crystal & space group & functional & result & lab value \\
\hline
Rb2CuBr2Cl2 & Cmce & HSE06 & max abs(m) in Cu atomic spheres 0.62 μB & - \\
AgCu2SiF8 & P-1 & HSE06 & max abs(m) in Cu atomic spheres 0.43 μB & - \\
CsKBiF6 & P-31c & HSE06 & max abs(m) in Bi atomic spheres 0.15 μB; max abs(m) in F atomic spheres 0.12 μB & - \\
KAgIrF6 & P312 & HSE06 & max abs(m) in Ir atomic spheres 0.55 μB & - \\
CsLuFeO3 & Cmcm & HSE06 & max abs(m) in Fe atomic spheres 3.22 μB & - \\
Rb2NiCl5 & I4mm & HSE06 & max abs(m) in Ni atomic spheres 1.02 μB; max abs(m) in Cl atomic spheres 0.10 μB & - \\
Na2VF6 & C2/m & HSE06 & max abs(m) in V atomic spheres 0.79 μB & - \\
Ca9Y3Co4O24 & P1 & HSE06 & max abs(m) in Co atomic spheres 1.77 μB; max abs(m) in O atomic spheres 0.43 μB & - \\
Zr3SBr7 & P3m1 & HSE06 & max abs(m) in Zr atomic spheres 0.48 μB & - \\
Cs3ThU2O9 & P3m1 & HSE06 & max abs(m) in U atomic spheres 0.89 μB & - \\
CsSr2Cr2F11 & I4/mmm & HSE06 & max abs(m) in Cr atomic spheres 2.39 μB & - \\
ilmenite-type CoTiO3 & - & HSE06 & max abs(m) in Co atomic spheres 2.60 μB & ordered moment = 3.08 μB (ilmenite, for Co, 1.5 K, neutron powder diffraction) \\
Cs3Ni2Cl8 & C2 & HSE06 & max abs(m) in Ni atomic spheres 1.79 μB; max abs(m) in Cl atomic spheres 0.13 μB & - \\
CsCe2S6 & Amm2 & HSE06 & max abs(m) in Ce atomic spheres 0.95 μB & - \\
Tl2CrBr4 & I4/mmm & HSE06 & max abs(m) in Cr atomic spheres 3.58 μB & - \\
MgFeAlO4 & Imma & HSE06 & max abs(m) in Fe atomic spheres 3.85 μB; max abs(m) in O atomic spheres 0.16 μB & - \\
CsCr(PO4)2 & P-3 & HSE06 & max abs(m) in Cr atomic spheres 1.59 μB & - \\
Pb4FeSb3O13 & R3m & HSE06 & max abs(m) in Fe atomic spheres 4.09 μB & - \\
CsRb2Mo3F12 & R-3m & HSE06 & max abs(m) in Mo atomic spheres 1.69 μB & - \\
Mg3Mn3O4(BO3)2 & P1 & HSE06 & max abs(m) in Mn atomic spheres 4.09 μB & - \\
CuMgO2 & Cmmm & HSE06 & max abs(m) in Cu atomic spheres 0.40 μB & - \\
MgNi2O4 & I41/a & HSE06 & max abs(m) in Ni atomic spheres 0.87 μB & - \\
KCrSn2Br8 & P-1 & HSE06 & max abs(m) in Cr atomic spheres 2.91 μB & - \\
Y2ZnRhO6 & P2_1/c & HSE06 & max abs(m) in Rh atomic spheres 0.58 μB & - \\
Tl2Ba3SrCu2HgO10 & I4mm & HSE06 & max abs(m) in Cu atomic spheres 0.66 μB & - \\
Li2CuHgF8 & C2/m & HSE06 & max abs(m) in Hg atomic spheres 0.35 μB; max abs(m) in F atomic spheres 0.16 μB & - \\
Y3Al3Cr2O12 & Ia-3d & HSE06 & max abs(m) in Cr atomic spheres 2.49 μB & - \\
ordered CeI1.5Cl1.5 & P-6 & HSE06 & max abs(m) in Ce atomic spheres 1.00 μB & - \\
KLaRhO3 & C2/m & HSE06 & max abs(m) in Rh atomic spheres 0.59 μB; max abs(m) in O atomic spheres 0.27 μB & - \\
LiV3O6 & P1 & HSE06 & max abs(m) in V atomic spheres 1.48 μB & - \\
LiNiCo2F8 & Cmmm & HSE06 & max abs(m) in Co atomic spheres 2.94 μB; max abs(m) in Ni atomic spheres 1.75 μB; max abs(m) in F atomic spheres 0.13 μB & - \\
Li2Mn(SO4)2 & P21/c & HSE06 & max abs(m) in Mn atomic spheres 4.27 μB & ordered moment = 4.59 μB (for Mn, 1.85 K, neutron powder diffraction) \\